Computed values

| Crystal | Space group | System | Theory | Remark | Result | expt. |
|---|---|---|---|---|---|---|
| a-SiO2/largely crystalline HfO2 with a dipole layer of mixed oxide, 75% Zr plus 25% Ca | - | - | r2SCAN | a learned potential made the glass | Vt shift -0.308 V; thickness increment Δt 2.509 Å; energy difference ΔE per cation relative to the parent oxide crystal 0.098 eV | - |
| rhombohedral BaPd12B6 | R-3m | - | r2SCAN | - | reflectivity for light of wavelength 450 nm 48 %; reflectivity for light of wavelength 550 nm 53 %; reflectivity for light of wavelength 633 nm 53 %; reflectivity for light of wavelength 650 nm 52 % | - |
| Bi3SbAs4 | Pm-3m | - | r2SCAN+rVV10 | - | bulk modulus 73 GPa | - |
| triclinic MnP2O7 | P-1 | - | r2SCAN+U | - | magnetization M 0.00 μB per atom | - |
| trigonal Zn2SSe | P3m1 | +2.25% uniaxial deformation along [0001] | PBE0 | - | calculated VBM–CBM gap 3.17 eV | - |
| rhombohedral Y6Ni23 | R3m | (10-11) face | r2SCAN | - | surface energy γ 1.89 J m-2 | - |
| double perovskite Sr2YIrO6 | P21/c | - | HSE06 | - | smallest principal electron effective mass 0.80 mₑ; me* (heaviest direction) 1.7 mₑ; DOS effective mass md* of the conduction band 0.65 mₑ; effective density of states for electrons at T = 300 K 1.3e+19 cm⁻³; mh* 3.8 mₑ; minimum hole effective mass over all directions 2.9 mₑ | - |
| tetragonal Sr2BiGaO6 | I4/m | - | r2SCAN shifted to the HSE06 gap | - | long-wavelength refractive index 2.17; high-frequency dielectric constant ε∞ 4.70; index of refraction n for 589 nm light 2.38; long-wavelength birefringence 0.013; refractive-index anisotropy at 589 nm 0.050; direct absorption onset at α = 1 μm⁻¹ 2.30 eV | - |
| rhombohedral V4W | R-3m | - | r2SCAN | - | shear modulus G 57.7 GPa; elastic modulus (E) 157 GPa; Poisson ratio (ν) 0.36; theoretical density 9.32 g cm⁻³; hydrostatic bulk modulus 184 GPa; universal anisotropy factor AU 0.53 | - |
| C14 Laves phase LuRu2 | - | - | r2SCAN | metallic, and in good metals electrons carry most of the heat | Pugh's ratio B/G 3.88; speed of longitudinal sound waves 4.56 km s⁻¹; transverse sound velocity 2.00 km s⁻¹; mean acoustic wave velocity 2.25 km s⁻¹; Debye temperature TD 261 K; minimum lattice thermal conductivity 0.72 W/mK | Debye temperature = 250 K (calorimetric, T³ term of the low-temperature heat capacity) |
| tetragonal Sc2OsZn | P4/mmm | - | r2SCAN+rVV10 | - | shear modulus G 61 GPa; elastic modulus (E) 157 GPa | - |
| CoNi2Al3 | P4/mmm | - | r2SCAN | - | bulk modulus 177 GPa | - |